[N12] KNa2AuO2 [Pnnm]: volume per atom = 18.0 Å³ per atom [experiment: volume 18.71 Å³/atom (diffraction)]
[r²SCANh] ScAl7Te16O44 [P1]: volume per atom = 14.6 Å³ per atom